- tetragonal Ag9SrZn2 (I41/amd, no. 141): r²SCAN real part of the dielectric constant at a wavelength of 633 nm -20, ε″(633 nm) 5.4
- tetragonal AuNb3 (P4/mmm, no. 123): r²SCAN ε″ (interband, 3 eV) 17, ε″ (interband, 5 eV) 12
- monoclinic Te4V3 (C2/m, no. 12): r²SCAN ωp 1.71 eV, rms Fermi velocity ⟨v_F²⟩^(1/2) 2.09 ×10⁵ m/s, bulk resistivity × electron mean free path 39.9 ×10⁻¹⁶ Ω m², ωp,min 1.38 eV, plasma frequency along the direction where it is highest 2.01 eV, resistivity–mean free path product along the best axis 26.9 ×10⁻¹⁶ Ω m²
- monoclinic CuFeKO8P2 (P21/c, no. 14): r²SCAN+U closest P–O contact distance 1.51 Å, closest Cu–O contact distance 1.91 Å, closest Fe–O contact distance 1.95 Å, closest K–O contact distance 2.76 Å
- orthorhombic Cs2PtSb2 (Cmcm, no. 63): revTPSS formation energy per atom -0.48 eV per atom
- LaRhCuGa2 (P4/nmm): r²SCAN density of electronic states at εF 0.50 per eV per atom
- orthorhombic CaCu6Zn6 (Immm, no. 71): r²SCAN minimum Cu–Cu interatomic distance 2.44 Å, closest Cu–Zn contact distance 2.49 Å, minimum Zn–Zn interatomic distance 2.58 Å, closest Ca–Zn contact distance 2.98 Å
- triclinic Cs2N4NiO12(010) surface (P-1, no. 2), terminated by O (out of 3 O), with N, 2 O (out of 3 O) and O beneath: r²SCAN+U μ_loc (topmost Ni atoms) 1.69 μB
- Bi3SbTe6 (P21/m): r²SCAN+D4 formation energy per atom -0.19 eV per atom
- m-LaNbO4: optB88-vdW calculated minimum direct band gap 3.846 eV; vs measured: band gap = 4.35 eV (monoclinic fergusonite, powder, UV-vis diffuse reflectance)
- HfBe5 (P6/mmm): r²SCAN ε″ (interband, 0.5 eV) 43, ε″ (interband, 0.75 eV) 32, ε″ (interband, 1 eV) 26, ε″ (interband, 1.25 eV) 22, ε″ (interband, 1.5 eV) 20, ε″ (interband, 2 eV) 19
- P-3m1 Ge2As2Te5(0001) on P42/nmc ZrO2(101): r²SCAN+rVV10 with HSE06 band edges VBO (Ge2As2Te5 − ZrO2) 3.18 eV, CBO (Ge2As2Te5 − ZrO2) -2.06 eV
- orthorhombic Bi2Ca2O7 (Imma, no. 74): r²SCAN splitting of the top two valence bands 0.00 eV
- film of TaAs2(20-1) [C2/m] on CdSiAs2(110) [I-42d]: r²SCAN+rVV10 minimum distance across the interface d_min 2.51 Å, potential step due to the interface dipole 0.76 eV
- c-HfO2: HSE calculated min. direct gap 5.43 eV; vs measured: HfO2 (phase not stated): smallest direct gap = 5.9 eV
- tetragonal Bi2Mg (P4/nmm, no. 129): r²SCAN+rVV10 density of electronic states at εF 0.28 per eV per atom
- monoclinic C9H14O5 (P21, no. 4): r²SCAN+rVV10 B/G 2.07, longitudinal speed of sound 3.66 km s⁻¹, transverse sound velocity 1.99 km s⁻¹, mean sound speed 2.22 km s⁻¹, Debye temperature (ΘD) 326 K, minimum lattice thermal conductivity 1.0 W/(m·K)
- Ca2Ir2O7 (Fd-3m): r²SCAN density of electronic states at εF 0.44 per eV per atom
- monoclinic CdCl5CoK (C2/c, no. 15): HSE maximum absolute local magnetic moment on Co (atomic-sphere integration) 2.60 μB
- trigonal Ga2Y3Zn(10-10) surface (P-3m1, no. 164), film 8.6 angstroms in thickness: r²SCAN D(E) averaged from about 0.2 eV below to about 0.2 eV above EF 0.615 states/eV per atom
- monoclinic CaCrNpO6 (C2/c, no. 15): HSE calculated band gap Eg 2.36 eV
- CIN (R3m), at 2 GPa: DFT-LDA lowest zone-centre optic mode frequency (negative when imaginary) 175.8 1/cm
- triclinic ordered Zr0.5Ti0.5O2 (P1, no. 1): r²SCAN mh* (18° from b) 2.2 m0, mh at 12° to [100] 3.6 m0, hole effective mass at 15° from the normal to the ab plane 9.6 m0
- tetragonal BrCs2I5Re (I4mm, no. 107): r²SCAN+rVV10 antiferromagnetic transition temperature 14 K, molecular-field ordering temperature 36 K, TCW -87 K, magnon energy bandwidth 11 meV, spin-wave velocity vsw (maximum) 9.1 km s⁻¹
- Cu2MoSe4 (P-42m), As on Se's site: r²SCAN+rVV10 with HSE06 band edges zero-phonon line energy E_ZPL for capture of a hole by the defect with charge -1 0.88 eV, lattice reorganization energy λ (h⁺ capture, initial q = -1) 0.08 eV, emission peak energy for radiative hole capture in charge state -1 0.80 eV, spectral width of the emission at room temperature (h⁺ capture, initial q = -1) 0.16 eV
- monoclinic CsI6SrV (C2, no. 5): HSE maximum absolute local magnetic moment on V (atomic-sphere integration) 1.99 μB
- cubic NiV (Pm-3m, no. 221), in the unit cell of MoV: r²SCAN ⟨dNN⟩ 2.647 Å, mean Ni-site bond distance (CN = 8) 2.647 Å
- P63mc CdS(10-10) on I-42d MgSiAs2(110): r²SCAN+rVV10 with HSE06 band edges VBO (CdS − MgSiAs2) -0.896 eV, CBO (CdS − MgSiAs2) -0.461 eV
- orthorhombic In2MgPt2 (Pmmn, no. 59): r²SCAN modulus of elasticity in shear 25.2 GPa, modulus of elasticity 70.3 GPa, Poisson's ratio (μ) 0.40, mass per unit volume 11 g/cm^3, bulk modulus of elasticity 113 GPa, Ranganathan–Ostoja-Starzewski anisotropy index 4.6
- URuSb2 (P4/nmm): r²SCAN net spin moment 0.00 Bohr magnetons per atom
- SrLaAgSe3 (Cmcm): MACE-MPA-0 (machine-learned potential) (remark: without LO-TO splitting) highest Γ-point phonon frequency 166 1/cm
- rhombohedral C4NZr5(10-11) surface (R-3m, no. 166), terminated by half a layer of Zr, with N beneath: r²SCAN work function 3.05 eV